Simulation summary

| crystal | space group | experiment | method | result |
|---|---|---|---|---|
| BaPd5Si12 | C2/m | - | r2SCAN meta-GGA | shear modulus 51 GPa; Young's modulus 133 GPa |
| orthorhombic perovskite CaHfS3 | - | - | r2SCAN+rVV10 | shear modulus 46 GPa; Young's modulus 115 GPa |
| Sr2SnBiN | P4/mmm | - | r2SCAN+rVV10 | shear modulus 33.5 GPa; Young's modulus 83.5 GPa; Poisson ratio 0.25; density 6.63 g/cm³; hydrostatic bulk modulus 55.0 GPa; universal anisotropy index 0.13 |
| NaCl-type BaS | - | density 4.25 g/cm³, bulk modulus 39.42 GPa (powder) | r2SCAN+rVV10 | shear modulus 26.6 GPa; Young's modulus 67.0 GPa; Poisson ratio 0.26; density 4.31 g/cm³; hydrostatic bulk modulus 46.7 GPa; universal anisotropy index 0.96 |
| Cu2B2SeS3 | C2 | - | r2SCAN+rVV10 | shear modulus 65 GPa; Young's modulus 164 GPa |
| Y2Pd6Sn | P-3m1 | - | r2SCAN meta-GGA | shear modulus 20.7 GPa; Young's modulus 59.0 GPa; Poisson ratio 0.42; density 9.20 g/cm³; hydrostatic bulk modulus 126 GPa; universal anisotropy index 6.3 |
| In4GaN5 | Cmc21 | - | r2SCAN meta-GGA | shear modulus 65 GPa; Young's modulus 170 GPa |
| BaY2NiO5 | Immm | - | r2SCAN+U | shear modulus 76.3 GPa; Young's modulus 195 GPa; Poisson ratio 0.27; density 6.11 g/cm³; hydrostatic bulk modulus 144 GPa; universal anisotropy index 0.63 |
| Sr2Cu3O4Cl2 | I4/mmm | - | r2SCAN meta-GGA | shear modulus 32.5 GPa; Young's modulus 83.4 GPa; Poisson ratio 0.28; density 4.40 g/cm³; hydrostatic bulk modulus 43.4 GPa; universal anisotropy index 3.5 |
| tetragonal Fe3B | I-4 | density 7.3 g/cm³ (tetragonal); Fe3B (amorphous): Young's modulus 175.5 GPa (293 K), Poisson's ratio 0.32 (293 K) | r2SCAN meta-GGA | shear modulus 95.2 GPa; Young's modulus 245 GPa; Poisson ratio 0.29; density 7.50 g/cm³; hydrostatic bulk modulus 190 GPa; universal anisotropy index 0.72 |
| Mn5Sb4 | I4/m | - | r2SCAN meta-GGA | shear modulus 20.2 GPa; Young's modulus 52.0 GPa; Poisson ratio 0.29; density 6.25 g/cm³; hydrostatic bulk modulus 40.4 GPa; universal anisotropy index 1.6 |
| Nb2AlB6 | P6/mmm | - | r2SCAN meta-GGA | shear modulus 178 GPa; Young's modulus 436 GPa |